First-principles data

an estimate of Ce³⁺'s light (PBEsol ΔSCF and a learned potential's force constants, scaled to measurement) run on Ba2Sr2Be2(CN2)3N2 (space group #127) finished: estimated Ce³⁺ 5d→4f emission energy = 2.24 eV
an estimate of Ce³⁺'s light (PBEsol ΔSCF and a learned potential's force constants, scaled to measurement) run on La2MgHfO6 (space group #148) finished: estimated Ce³⁺ 5d→4f emission energy = 3.38 eV
an estimate of Ce³⁺'s light (PBEsol ΔSCF and a learned potential's force constants, scaled to measurement) run on Y2ZnS4 (space group #62) finished: estimated Ce³⁺ 5d→4f emission energy = 2.44 eV